DFT results

Ca1 Rh3 Si1 Zn1 (space group P-6m2); r²SCAN (remark: metallic, and in good metals electrons carry most of the heat); K/G: 2.74; compressional wave velocity: 5.39 km/s; shear-wave speed cs: 2.67 km/s; average speed of sound: 3.00 km/s; T_Debye: 350 K; minimum lattice thermal conductivity κ_min: 0.92 W/(m K)
lithium antimonide (Li3Sb) (space group Fm-3m); PBEsol; mean atomic volume: 17.2 Å3/atom [experiment: volume = 17.64 Å³/atom (diffraction)]
SrLaZnRuO6 (space group Pc); HSE06; computed Eg (direct): 2.71 eV
Ir3 Sn7 (space group Im-3m); r²SCAN; reflectance (λ = 450 nm): 53 %; reflectance (λ = 550 nm): 53 %; reflectance (λ = 633 nm): 49 %; reflectance (λ = 650 nm): 49 %
Ba2 La1 S3 (space group P-3m1); r2SCAN+rVV10; interband ε2 at 0.5 eV: 25; interband ε2 at 0.75 eV: 9.7; interband ε2 at 1 eV: 2.8; interband ε2 at 1.25 eV: 1.2; interband ε2 at 1.5 eV: 0.67; interband ε2 at 2 eV: 1.8
LaTi0.625Ga0.375O3 (space group Pnma), random solid solution; r2SCAN+U; mean magnitude of ms(Ti) inside atomic spheres: 0.65 μ_B
Cr1 Na1 O6 Ti2 (space group C2/c); r2SCAN+U; formation enthalpy: -2.85 eV per atom
CsICl6 (space group C2/c); r2SCAN+rVV10; slope of Eg versus pressure: -79.9 meV/GPa; computed derivative of the band gap with respect to ln V: 1.11 eV; computed volume deformation potential of the minimum direct band gap: 0.75 eV; bulk modulus of elasticity: 13.8 GPa
Ag2 Ba1 Ca1 (space group P4/mmm); r²SCAN; color coordinate L*: 74; CIE a*: 0.00; CIELAB b* (+ yellow, − blue): -9; CIELAB chroma: 9
Ag1 Mn2 Te4 Tl1 (space group I-42m); HSE06; lowest zone-center optical phonon frequency (negative if imaginary): 38.12 cm-1
As4 Au2 Ba3 Zn2 (space group P-3m1); r2SCAN+rVV10; G: 34.3 GPa; E-modulus: 86.6 GPa; Poisson's ratio σ: 0.26; theoretical density: 7.22 g/cm^3; bulk modulus of elasticity: 59.8 GPa; universal elastic anisotropy index: 0.13
Al8 Cu4 U1(101) (space group I4/mmm), top layer half a layer of Al, then Al and Cu2Al2; r²SCAN; E_vac − EF: 4.31 eV
C4H2Cl2N4O2 (space group C2/c), v_Cl center, Wyckoff position 8f (0.16, 0.24, 0.36), chemical potentials set by the host's decomposition products; r2SCAN+rVV10 with HSE06 band edges (remark: further charges may be stable); formation energy with the Fermi level at midgap: 2.60 eV
Au2 S1 Te1 (space group Cm), calculated at 300 K; r2SCAN+rVV10; median speed of the phonons responsible for heat conduction along the hardest heat-flow direction: 0.66 km/s; median lifetime of heat-carrying phonons along the direction of lowest thermal conductivity: 25 ps
Mg2SeS (space group R3m), temperature: 300; r²SCAN; lattice thermal conductivity along the most conductive direction at 300 K (BTE, r2SCAN): 22.72 W/(m K); lattice contribution to the thermal conductivity at 300 K (directional average, single isotope per element, r2SCAN + BTE): 21.72 W/(m K); four-phonon scattering rate of heat-carrying phonons normalized to their total rate at 300 K (Boltzmann equation, r2SCAN functional): 10.5 %; r2SCAN BTE mean free path Λ50 at 50% thermal conductivity accumulation at 300 K: 79.3 nm; phononic thermal conductivity κph parallel to the crystallographic a axis at 300 K from the BTE at the r2SCAN level: 22.72 W/(m K); κL along b at 300 K (r2SCAN, phonon BTE): 22.72 W/(m K)
Br3 Cu2 Rb1 (space group Cmcm); r2SCAN+rVV10 shifted to the HSE06 gap; refractive index n along [100] at λ = 589 nm: 1.94; refractive index along the b axis at 589 nm: 1.93; nc(589 nm): 1.93
NbRhSb (space group F-43m); LDA (remark: doubtful: it includes the strain energy of another functional's geometry); formation enthalpy: -0.29 eV per atom
Y3MgIn2 (space group P4/mmm); r²SCAN; reflectance (λ = 450 nm): 59 %; reflectance (λ = 550 nm): 57 %; reflectance (λ = 633 nm): 61 %; reflectance (λ = 650 nm): 62 %
Ag1 Cl3 K1 (space group C2/c); PET-OMat-S (machine-learned potential) (remark: doubtful: it relaxed to a cell whose proportions differ from the given one's by over 8%); θD from elastic constants: 140.5 K
C13H10Cl2O3 (space group P-1); r2SCAN+rVV10 shifted to the HSE06 gap; refractive index at 589 nm in a direction 38° from the b axis: 1.57; refractive index at 589 nm for light polarized at 26° to a: 1.95; refractive index at 589 nm at 19° to the c axis: 2.03
Rh1 W4 (space group I4/m); PBEsol; mean density of states in a window of roughly ±0.2 eV centred on EF: 1.054 states/eV per atom; Hill shear modulus: 102.2 GPa; Hill-averaged Young's modulus: 276.1 GPa; elastic stiffness coefficient c11: 449.2 GPa; elastic stiffness coefficient c12: 198.0 GPa; elastic stiffness coefficient c13: 270.2 GPa
ScAl3N4 (space group Cm), Mg on Sc's site; r2SCAN with HSE06 band edges; (0/−) charge transition level above the VBM: 1.17 eV; (0/−) charge transition level below the CBM: 3.85 eV
Ni1 Se6 Ta2 (space group C2/m), pressurized to 2 GPa; HISS; computed band gap: 0.00 eV
ruthenium tetroxide (RuO4) (space group C2/c), -3% biaxial strain parallel to (100), zero out-of-plane strain; r2SCAN+D3(BJ); avg. NN distance rNN: 1.688 Å; shortest Ru nearest-neighbour distance: 1.687 Å; longest center-to-vertex distance in the Ru coordination polyhedron: 1.688 Å